DFT results

Tl4PaS4 [C2/m] / r²SCAN+rVV10 / computed band gap: 0.35 eV
tetragonal Ba2CoSi2O7 / HSE06 hybrid DFT / computed band gap: 4.71 eV
lanthanum gallium selenide (La3GaSe6) [Cmc21, #36] / HSE06 hybrid DFT / computed band gap: 2.53 eV
HfTeHI [Cm, #8] / DFT-LDA / computed band gap: 1.23 eV
CaPtNiGa2 [I-4m2] / HSEsol / computed band gap: 0.00 eV
ordered LaCuGe0.5Si0.5 [P-6m2, #187] / HSE06 hybrid DFT / computed band gap: 0.00 eV
titanium vanadium oxide (TiV2O4) [P2/m, #10] / r²SCAN+U / computed band gap: 0.43 eV
SrAl2GeO6 [C2/c, #15] / r2SCAN meta-GGA / computed band gap: 4.49 eV
titanium aluminum silicide (TiAl2Si) [I-4m2, #119] / r2SCAN meta-GGA / computed band gap: 0.00 eV
zinc aluminum boride (ZnAl2B28) [P1, #1] / HSE06 hybrid DFT / computed band gap: 1.27 eV
Hf2Zr2RuRh3 [Cm] / r2SCAN meta-GGA / computed band gap: 0.00 eV
niobium tungsten oxide (NbW2O6) [P42/mnm, #136] / HSE06 hybrid DFT / computed band gap: 0.00 eV
ordered AlP0.2Sb0.8 [R3m, #160], under biaxial strain of +1% in the (0001) plane / HSE12 / computed band gap: 1.12 eV
cadmium platinum hydride (CdPtH6) [R-3, #148], at the lattice parameters of PdPtH6 / rSCAN / computed band gap: 1.36 eV
Cu2GeS3 [Imm2, #44] / HSEsol (remark: doubtful) / computed band gap: 0.76 eV [experiment: Cu2GeS3 (Cc): band gap = 1.65 eV (powder, 295 K, quantum-efficiency edge)]
titanium nickel silicide (TiNi2Si3) [R3m, #160], under 3 GPa / DFT (PBEsol) / computed band gap: 0.00 eV
zinc beryllium chloride (Zn2BeCl6) [C2/c, #15] / r²SCAN+rVV10 / computed band gap: 5.12 eV
ordered Zn0.6Hg0.4S0.8Se0.2 [I-4m2, #119] / r2SCAN meta-GGA / computed band gap: 0.71 eV
CaPt2Ge [Cmcm] / r2SCAN meta-GGA / computed band gap: 0.00 eV
Fe3S2Cl5 [Imm2] / r²SCAN+U+rVV10 / computed band gap: 1.18 eV
Y2SnGe [C2/m], 4 + 4 superlattice / DFT (PBEsol) / computed band gap: 0.00 eV
Li2NH [Pnma, #62] / HSE06 hybrid DFT / computed band gap: 3.75 eV
Mg3Pt2Al4 intermetallic [C2/m, #12], at the lattice parameters of Mg3Pt2Ga4 / r2SCAN meta-GGA / computed band gap: 0.00 eV
η-AuSn4 [Ccce], (001) surface, 13.0 Å film / optB88-vdW / computed band gap: 0.00 eV